First-principles data

- Cr2Ta2O11 in R-3m: r²SCAN+U volume 14.7 Å³/atom
- GeSi3 in P2/m, -1.5% biaxial strain in the (010) plane: GFN1-xTB (tight binding) volume 22.1 Å³/atom
- Hf2TaGe6 in C222: r²SCAN volume 17.0 Å³/atom
- rock-salt yttrium mononitride in Fm-3m, No. 225, under biaxial strain of +0.5% in the (001) plane: HSE06 volume 14.6 Å³/atom; vs measured: unstrained YN (Fm-3m): volume 14.50 Å³/atom (diffraction)
- monoclinic Ba2PH in P21/c, No. 14: r²SCAN+rVV10 volume 29.2 Å³/atom
- trigonal Sc6TaTe7I7 in P-3, No. 147: r²SCAN+D4 volume 33.5 Å³/atom
- monoclinic Cu2O(SeO4) in C2/c, No. 15: r²SCAN volume 11.6 Å³/atom
- SrCaGa2 in Cmcm: r²SCAN volume 29.0 Å³/atom
- tetragonal MoCo in P4/mmm, No. 123: PBEsol volume 12.5 Å³/atom
- stannite AZTS, under biaxial strain of +1% in the (110) plane: r²SCAN volume 23.2 Å³/atom
- TiFeRuGe in F-43m: r²SCAN volume 12.9 Å³/atom
- hexagonal V4ZnSnC2 in P-6m2, No. 187: r²SCAN volume 12.7 Å³/atom